Q: What does HSE06 give for BaP4 (P42/nmc)?
A: The theoretical least direct gap is 1.96 eV.

Q: What does r2SCAN give for CrRuP (Pnma)?
A: The energy of formation is -0.63 eV per atom.

Measurements on InP (F-43m) find a highest zone-centre phonon of 306.9 cm⁻¹ (zinc blende (B3), confocal micro-Raman).
Task: estimate the PET-OMat-S+D3(BJ) (machine-learned potential) result for zinc-blende InP (F-43m) (remark: without LO-TO splitting).
Answer: top optical phonon 296 cm⁻¹

Experimentally, Cs3Sb (alloy, Fd-3m) has a band gap of 1.6 eV (300 K).
Q: What does HSE06 give for cubic Cs3Sb (Fm-3m)?
A: The theoretical least direct gap is 1.76 eV.

Q: What does rSCAN give for Na4HCl3 (Pm-3m)?
A: The mean electron mass is 0.62 electron masses.

When LiCoO2 (R-3m) is measured, the formation enthalpy is -679.6 kJ/mol (powder, 300 K).
Task: estimate the r2SCAN result for O2-type LiCoO2.
Answer: energy of formation -1.73 eV per atom

Task: estimate the GFN1-xTB (tight binding) result for ordered AlAs0.5P0.5 (P-4m2).
Answer: volume 21.4 Å³ per atom

Measurements on As2S3 (phase not stated) find a smallest direct gap of 2.8 eV (single crystal, absorption).
Q: What does LDA+SOC give for As2S3 (C2/m)?
A: The theoretical smallest direct gap is 0.931 eV.

Task: estimate the PBE+D3(BJ) result for a two-dimensional crystal of TiS2 (P-3m1) (1-layer slab).
Answer: cleavage energy 0.53 J/m²

Task: estimate the PBE result for ordered Mg0.5Cd0.5Te (Cm).
Answer: energy of formation -0.67 eV per atom

Q: What does r2SCAN give for RbNaTa2O6 (Amm2) (no spin)?
A: The theoretical band gap is 2.79 eV.

Task: estimate the r2SCAN result for AgCrSe2 (R3m).
Answer: hole mass in the heaviest direction 1.21 mₑ, holes' distance to the next band at their edge 0.00 eV, electrons' least distance to the next band, among the states near their edge 0.81 eV and holes' least distance to the next band, among the states near their edge 0.00 eV

Q: What does PBE0@PBE give for Mg3Pb3S4Se2 (Cm)?
A: The theoretical smallest direct gap is 2.398 eV.

Task: estimate the LDA result for LaRh3B (Pm-3m).
Answer: density of states within about 0.2 eV of the Fermi level 0.714 states/eV per atom

Task: estimate the r2SCAN result for AgSbS2 (C2).
Answer: mean mass of the heavier carrier 0.63 mₑ

Q: What does PBE give for Na4Ni2Mn3O10 (C2)?
A: The net moment is 0.26 μB per atom.

Q: What does r2SCAN give for RbBe2(BO3)F2 (R32)?
A: The net moment is 0.00 μB per atom.

Task: estimate the vdW-DF3-opt2 result for Bi(IO3)2Br (C2).
Answer: net moment 0.00 μB per atom

Q: What does optB86b-vdW give for LaSiBr (P-3m1)?
A: The density is 4.99 g/cm³, the energy above competing phases is -4 meV/atom and the states at Fermi level is 0.31 per eV per atom.

Task: estimate the r2SCAN+rVV10, with polar phonons by Feynman's polaron result for NaBaP (P-62m).
Answer: mass of the holes' large polaron 0.477 mₑ

Task: estimate the r2SCAN result for Rh2ZrAl (Fm-3m).
Answer: energy of formation -1.03 eV per atom

In experiments on B6O (R-3m), the volume is 7.34 Å³/atom (diffraction).
Task: estimate the r2SCAN result for alpha-B6O.
Answer: volume 7.3 Å³ per atom

Task: estimate the SevenNet-0 (machine-learned potential) result for ordered ZnSn0.5Ge0.5O3 (R3) (+3% biaxial (0001) strain at constant perpendicular cell length).
Answer: energy relative to the unstrained cell 26.19 meV/atom and mean in-plane stress, positive in tension 12.06 GPa

In experiments on NiMnO3 (R-3), the ordered moment is 2.2 μB (for Mn, neutron diffraction). In experiments on NiMnO3 (ilmenite, R-3), the saturation magnetisation is 0.126 T (298 K).
Q: What does r2SCAN+rVV10 give for NiMnO3 (R3c)?
A: The largest atomic moment is 2.43 μB, the magnetisation is 0.25 T and the lead of parallel spins over the best other order is -72 meV per magnetic atom.